First-principles data

formula & symmetry & case & functional & electronic heat capacity coefficient [mJ/(mol K²)] & lab value \\
\hline
Cu$_4$AuRu & Pmmm & - & PBEsol+DMFT & 11.880 & - \\
AlRu$_7$ & Fm$\bar{3}$m & - & PBEsol+DMFT & 26.992 & - \\
Ni$_2$CaAs$_2$ & P4/nmm & -1.5% biaxial strain in the (001) plane & PBEsol+DMFT & 8.545 & Ni2CaAs2 (I4/mmm): Sommerfeld coefficient 9.3 mJ/(mol K²) (from 2 to 10 K, from the heat capacity, on a single crystal) \\
Co$_5$FeTe$_6$ & R$\bar{3}$ & - & PBEsol+DMFT & 37.55 & - \\
NiCoFe$_2$Ge$_8$ & Immm & +1.6% biaxial strain in the (010) plane, other dimensions held & PBEsol+DMFT & 32.39 & - \\
NiGaSb & R-3m & - & PBEsol+DMFT & 3.288 & - \\
Pd$_9$La$_2$Sr & R$\bar{3}$m & - & PBEsol+DMFT & 10.74 & - \\
VZr$_2$C & P6$_3$/mmc & (11$\bar{2}$0) surface plane, 4.8 Å film & PBEsol+DMFT & 10.540 & - \\